Computed values

Task: estimate the r2SCAN meta-GGA result for Ni4AuGa (space group C2/m).
Answer: Ni-site μ_spin magnitude (incl. SOC) 0.37 μB and total spin magnetic moment with spin-orbit coupling 1.36 μB per formula unit

Task: estimate the r2SCAN meta-GGA result for the neutral Zr vacancy in kappa-Zr9Mo4Ni (site 12k at 0.2 0.4 0.06, Zr-rich) (remark: ends as Ni on Zr's site beside a vacancy of Ni).
Answer: energy of formation with atoms fixed at their unrelaxed positions 3.85 eV and change in net magnetisation 0.0 μB

Task: estimate the r2SCAN meta-GGA result for La4Ni3Ge (space group Pmm2).
Answer: reflectivity at 450 nm 52 %, reflectivity at 550 nm 53 %, reflectivity at 633 nm 54 % and reflectivity at 650 nm 53 %

Q: What does r2SCAN meta-GGA give for copper molybdate (space group P-1)?
A: The Cu rms displacement from equilibrium along a, ⟨u_a²⟩^(1/2), at 298 K is 0.100 Å, the RMS atomic displacement (Cu, b axis, 298 K) is 0.080 Å, the √⟨u_c²⟩ of Cu at 298 K is 0.079 Å, the Mo rms displacement from equilibrium along a, ⟨u_a²⟩^(1/2), at 298 K is 0.083 Å, the RMS atomic displacement (Mo, b axis, 298 K) is 0.074 Å and the √⟨u_c²⟩ of Mo at 298 K is 0.071 Å.

Task: estimate the rVV10 result for a 2D sheet of WMo2S3Te3 (space group Cm) (1 layer).
Answer: energy of cleavage 0.54 J m-2

Q: What does HSE06 hybrid DFT give for LiAgTcF6 (space group P-31c)?
A: The calculated bandgap is 3.93 eV.

Task: estimate the r2SCAN meta-GGA result for YCu2GeSi (space group I4mm).
Answer: lightness (L*) 75, redness (a*) 4, yellowness (b*) 0.00 and CIELAB chroma 4

Task: estimate the r2SCAN meta-GGA result for Sr2Pt3O8 (space group R-3m) (at 600 K).
Answer: median mean free path of heat-carrying phonons 42 nm, median vg of heat-carrying phonons 2.6 km/s and median phonon scattering time for heat-carrying modes 15 ps

Q: What does r2SCAN meta-GGA give for Mg2InSbN4 (space group Pmn21)?
A: The In quadrupolar coupling constant CQ (absolute value) is 59.0 MHz, the In NQR frequency ν_NQR (highest line) is 9.31 MHz, the electric field gradient (EFG) Vzz at antimony nuclei is 0.50 ×10²¹ V/m², the EFG asymmetry (Sb) is 0.55, the Sb quadrupolar coupling constant CQ (absolute value) is 6.51 MHz and the Sb NQR frequency ν_NQR (highest line) is 1.86 MHz.

Task: estimate the r2SCAN meta-GGA result for La2RhPd (space group Amm2).
Answer: Re(ε) at 633 nm 1.6 and imaginary part of the dielectric function at 633 nm 23

Q: What does r2SCAN meta-GGA give for LaPd2Ga3 (space group P6/mmm)?
A: The electric field gradient (EFG) Vzz at lanthanum nuclei is 10.4 ×10²¹ V/m², the EFG asymmetry (La) is 0.00, the La quadrupolar coupling constant CQ (absolute value) is 51.7 MHz, the La NQR frequency ν_NQR (highest line) is 11.1 MHz, the electric field gradient (EFG) Vzz at gallium nuclei is -6.07 ×10²¹ V/m² and the EFG asymmetry (Ga) is 0.24.

Task: estimate the r2SCAN meta-GGA result for CaLaPuN3 (space group P21/m).
Answer: electron effective mass 1.10 m_e

Q: What does r2SCAN+rVV10 give for Ag3Te2 (space group P-421m)?
A: The worst-axis resistivity scaling figure of merit ρ0 × λ is 24.3 ×10⁻¹⁶ Ω m².

Q: What does r2SCAN+U and HSE06 give for Na2Ti3Cl8 (space group C2/m)?
A: The ε∞ is 2.86, the phonon contribution to the static permittivity is 2.02, the index of refraction is 1.69, the refractive index anisotropy (Δn) is 0.126, the optical reflectivity at photon energies below Eg is 0.066 and the optical polarizability is 29.1 Å³ per formula unit.

Task: estimate the QSGW result for YCd4O(BO3)3 (space group Cm) (on the r2SCAN structure).
Answer: calculated smallest direct gap 5.97 eV

Task: estimate the r2SCAN meta-GGA result for CaCuIn2 (space group Cmcm).
Answer: ratio of the second-largest to the largest principal plasma energy 0.86, solar-weighted absorptance of a planar surface 39 %, visible light transmittance of a film 10 nm thick 18.9 %, −ε′/ε″ (555 nm) 0.17, reflectance R at λ = 555 nm 61 % and 555 nm reflectivity contrast between light polarizations 8 points

Q: What does r2SCAN+rVV10 give for NaSnAsSe3 (space group P21/m)?
A: The electric field gradient (EFG) Vzz at arsenic nuclei is -4.05 ×10²¹ V/m², the EFG asymmetry (As) is 0.18, the As quadrupolar coupling constant CQ (absolute value) is 30.5 MHz and the As NQR frequency ν_NQR (highest line) is 15.3 MHz.

Q: What does r2SCAN meta-GGA give for Mg8In3 (space group C2/m) (remark: metallic, and in good metals electrons carry most of the heat)?
A: The B/G ratio is 2.11, the longitudinal elastic wave velocity (vl) is 4.47 km/s, the speed of sound (transverse waves) is 2.41 km/s, the average elastic wave velocity vm is 2.69 km/s, the Debye temperature is 284 K and the amorphous limit of the lattice thermal conductivity is 0.65 W/(m K).

Q: What does r2SCAN meta-GGA give for HfW2TaC4 (space group C2/m)?
A: The volumetric mass density is 14.61 g/cm³, the avg. NN distance rNN is 2.201 Å, the lattice parameter along the a axis is 10.41 Å, the b is 3.144 Å, the c lattice constant is 5.468 Å and the ∠(a, c) of the conventional cell is 100.0 degrees.

Q: What does r2SCAN meta-GGA give for AgScSeS (space group R3m)?
A: The maximum e33 over all directions is 0.40 C m⁻², the highest longitudinal piezoelectric charge constant d is 15.7 pC/N, the largest piezoelectric shear constant d is 32.0 pC/N, the magnitude of the hydrostatic piezoelectric strain constant is 0.2 pC/N, the maximum longitudinal piezoelectric voltage coefficient is 96.3 mV m/N and the maximum thickness-mode electromechanical coupling coefficient k_t² is 1.1 %.

Q: What does r2SCAN+rVV10 give for Fm-3m HfN(100) on Pbca HfO2(010) (remark: this method failed a lab check: work of separation)?
A: The ideal work of separation (W_sep) is 2.28 J m-2.

Task: estimate the DFT-LDA result for Ni2Ag3 (space group R-3m).
Answer: density of states within about 0.2 eV of the Fermi energy 0.885 states/eV per atom and spin polarization near the Fermi level -32.35 %

Q: What does r2SCAN meta-GGA give for FeAlSi2 (001) (space group Cmcm) (terminated by Si over FeAl)?
A: The outward relaxation of surface Si atoms relative to the slab center is -0.31 Å.

Task: estimate the r2SCAN+rVV10 result for RbAcHgSe3 (space group P21/m).
Answer: shortest Hg–Se distance 2.61 Å, shortest Ac–Se distance 3.06 Å and shortest Rb–Se distance 3.43 Å

Task: estimate the PET-MAD-S 1.6 (machine-learned potential) result for AlVO4 (space group Cmcm).
Answer: lowest ω_opt(Γ) (< 0 if imaginary) 181.2 cm⁻¹, average lattice thermal conductivity at 300 K 22.49 W/(m K) and average lattice thermal conductivity of the isotopically pure crystal at 300 K 22.52 W/(m K)

Q: What does r2SCAN with HSE06 band edges give for Co on Re's site in Rb2Na3ReO6 (space group C2/m) (remark: further charges may be stable)?
A: The number of unpaired electrons per defect of charge 0 is 4 and the number of unpaired electrons per defect of charge -2 is 2.

Q: What does RPA+ on r2SCAN's orbitals give for interstitial Be (Be_i) diffusion in tetragonal STO (q=+2) (remark: this method missed its lab check)?
A: The E_mig for diffusion in three dimensions is 1.31 eV.

Experimentally, TiCu2Al (Fm-3m) has a volume of 13.66 Å³/atom (diffraction).
Task: estimate the SevenNet-l3i5 (machine-learned potential) result for TiCu2Al (space group P4/mmm) (P4/mmm order with 33% unlike pairs).
Answer: volume per atom 13.8 Å³/atom

Q: What does r2SCAN meta-GGA give for Ba2TiOF6 (space group Cc)?
A: The elastic stiffness C44 is 32.9 GPa, the elastic stiffness C55 is 30.8 GPa, the elastic stiffness C66 is 31.2 GPa, the elastic stiffness C15 is -12.1 GPa, the elastic stiffness C25 is 3.2 GPa and the elastic stiffness C35 is -7.7 GPa.

Task: estimate the optPBE-vdW result for a Cd atom occupying a Zn lattice site (14-fold site) in NbCu2Zn3 (space group P4/mmm) (1 in 12) (remark: doubtful: it includes the strain energy of another functional's geometry).
Answer: energy of substitution 0.44 eV

Q: What does r2SCAN meta-GGA give for Ti6NiP2 (space group P-62m)?
A: The Re(ε) at 633 nm is -0.40 and the imaginary part of the dielectric function at 633 nm is 24.

Q: What does r2SCAN meta-GGA give for Nb6InSb (211) (space group Pm-3) (terminated by 2 Nb over Nb2InSb)?
A: The scalar surface stress ½ Tr f (positive if tensile) is 1.5 N/m.